{"compound": "CaCoF5", "space_group": "Immm, no. 71", "method": "LDA+U", "largest spin moment on one atom [μB]": 3.137}
{"compound": "AgNCO", "space_group": "P21/m", "system": "Ge substituting for O, 1 in 8", "method": "HSE06+D3(BJ)", "remark": "doubtful: the result may have an error that comes from the set-up or the analysis", "largest spin moment on one atom [μB]": 0.224}
{"compound": "CrGe2F6", "space_group": "P-1, no. 2", "method": "HSE06", "largest spin moment on one atom [μB]": 3.753}
{"compound": "Ta2WVS8", "space_group": "P3m1", "method": "OFR2", "largest spin moment on one atom [μB]": 0.946}
{"compound": "MgMnW2O8", "space_group": "P-1, no. 2", "system": "periodic 2/2 multilayer", "method": "HISS", "remark": "not the ground state", "largest spin moment on one atom [μB]": 4.404}
{"compound": "VF4 (vanadium tetrafluoride)", "space_group": "P2_1/c, no. 14", "system": "magnetic ordering: ferromagnetic", "method": "TASK", "largest spin moment on one atom [μB]": 1.098}
{"compound": "CrHfF6", "space_group": "I4/mmm, no. 139", "system": "antiferromagnetic order between adjacent (110) planes", "method": "HSE06", "largest spin moment on one atom [μB]": 3.760}
{"compound": "HFeO2", "space_group": "P1", "method": "TASK", "largest spin moment on one atom [μB]": 4.193, "experiment": "HFeO2 (α (goethite), Pnma): ordered moment = 4 μB (for Fe)"}
{"compound": "KMnVF6", "space_group": "P312, no. 149", "method": "HSE06", "largest spin moment on one atom [μB]": 4.651}
{"compound": "MgNi2O5", "space_group": "C2221", "method": "LDA", "largest spin moment on one atom [μB]": 0.740}
{"compound": "Sr2NiTeO6", "space_group": "Immm", "system": "spins parallel", "method": "BEEF-vdW", "largest spin moment on one atom [μB]": 1.608}
{"compound": "ScSbNi2O6", "space_group": "R3, no. 146", "method": "r2SCAN+rVV10", "remark": "not the ground state", "largest spin moment on one atom [μB]": 1.678, "experiment": "ordered moment = 1.72 μB (for Ni, 4 K, neutron powder diffraction)"}
{"compound": "RbFe2Te3", "space_group": "C222_1, no. 20", "method": "r2SCAN", "largest spin moment on one atom [μB]": 3.231}
{"compound": "PtMn", "space_group": "P4/mmm, no. 123", "system": "(100) in-plane biaxial strain of +1%", "method": "r2SCAN", "largest spin moment on one atom [μB]": 4.134, "energy relative to the unstrained cell [meV/atom]": 3.118, "mean in-plane stress, positive in tension [GPa]": 3.339, "experiment": "unstrained PtMn (P4/mmm): ordered moment = 4.3 μB (for Mn, neutron diffraction)"}
{"compound": "β-chromic phosphate", "system": "antiferromagnetic order between adjacent (001) planes", "method": "optB88-vdW", "largest spin moment on one atom [μB]": 2.715, "experiment": "CrPO4 (Cmcm): ordered moment = 2.55 μB (for Cr, give or take 0.1, at 5 K, by neutron diffraction, on a powder)"}
{"compound": "MoZrTi2O8", "space_group": "P422, no. 89", "system": "under an applied pressure of 4.5 GPa", "method": "HSE06", "largest spin moment on one atom [μB]": 1.704}